Simulation summary

* A-type Ce2O3: r²SCAN+U bulk modulus 126 GPa; vs measured: bulk modulus 111 GPa (powder, high-pressure X-ray diffraction)
* triclinic C16H14F2O3S (P1, triclinic): r²SCAN+rVV10 electron density of states mass 3.5 m_e, effective density of conduction states at 300 K 1.7e+20 per cm³, distance to the next conduction band 0.17 eV, hole density of states mass 12 m_e, effective density of valence states at 300 K 9.8e+20 per cm³, distance to the next valence band 0.30 eV
* cubic Nb-Ru compound Nb3Ru (Pm-3n, cubic): DFT-r2SCAN phonon-limited resistivity at 300 K 28.0 μΩ cm
* tetragonal protactinium chloride PaCl4 (I4_1/a, tetragonal): r²SCAN+rVV10 electron density of states mass 12 m_e, effective density of conduction states at 300 K 1e+21 per cm³, distance to the next conduction band of its spin 0.00 eV, distance to the conduction bottom of the other spin 0.63 eV, hole density of states mass 26 m_e, effective density of valence states at 300 K 3.4e+21 per cm³
* tetragonal Nb-Ru-In compound Nb4Ru5In (P4/mmm, tetragonal), 99Ru Mössbauer parameters: DFT-r2SCAN mean isomer shift against Ru metal -0.11 mm/s
* tetragonal Mg-In-Sn compound Mg2InSn2 (P4/mbm, tetragonal), 119Sn Mössbauer parameters: DFT-r2SCAN isomer shift against CaSnO3 or SnO2 (Sn) 2.40 mm/s, quadrupole splitting (Sn) 1.15 mm/s, field gradient Vzz (Sn) -13.2 ×10²¹ V/m², field gradient's asymmetry (Sn) 0.57
* orthorhombic Sc-Ni-Ir compound Sc6Ni5Ir (Cmmm, orthorhombic), 193Ir Mössbauer parameters: DFT-r2SCAN isomer shift against Ir metal (Ir) 2.29 mm/s
* tetragonal Ca-La-Bi compound CaLa2Bi2 (P4/mbm, tetragonal): r²SCAN+rVV10 colour CIELAB (L*) 69, colour CIELAB (a*) 0.00, colour CIELAB (b*) -2, colour CIELAB (C*) 2
* trigonal Y-Ag-Au-Ga compound YAgAu2Ga2 (P-3m1, trigonal): DFT-r2SCAN bulk modulus 99 GPa
* tetragonal strontium ruthenium germanide SrRuGe3 (I4mm, tetragonal): DFT-r2SCAN electrons per atom (filled shells, Ru 4d) 7.6, band centre from the Fermi level (filled shells, Ru 4d) -2.23 eV, electrons per atom (filled shells, Ge 4s) 1.5, band centre from the Fermi level (filled shells, Ge 4s) -8.27 eV, electrons per atom (filled shells, Ge 4p) 2.8, band centre from the Fermi level (filled shells, Ge 4p) -2.90 eV
* rhombohedral barium calcium germanide Ba4CaGe (R-3m, rhombohedral): DFT-r2SCAN density 3.25 g/cm³, cohesive energy 2.50 eV/atom, states at Fermi level 0.67 per eV per atom
* beta-Ga2O3 (C2/m, monoclinic), C–H defect pair (C_O–H_i): DFT-HSE06 (remark: C_O–H_i(+5) may not be converged; the host may rearrange around C_O–H_i(+5); shallow levels aren't counted) highest stable charge 5 e
* triclinic Na5Ti2Si2O13P (P-1, triclinic): r²SCAN+SOC valence spin splitting 0.00 meV, valence spin splitting coefficient α 0.00 eV Å, conduction spin splitting 0.00 meV, conduction spin splitting coefficient α 0.00 eV Å
* orthorhombic Ti-Mo-Pd compound TiMoPd6 (Pmm2, orthorhombic): DFT-r2SCAN energy of formation -0.34 eV/atom
* tetragonal ordered RhIn0.2Al0.8 (P4/mmm, tetragonal): DFT-r2SCAN plasma energy 4.6 eV, root mean square Fermi speed 0.65 ×10⁶ m/s, coupling weighted logarithmic mean phonon energy 18 meV, coupling weighted root mean square phonon energy 23 meV, lambda times mean square phonon energy 90 meV², phonon energy below which half of lambda lies 18 meV
* cubic Ru-Pt-Cu-Al compound RuPtCuAl (F-43m, cubic): DFT-PBEsol elastic Debye temperature 391.7 K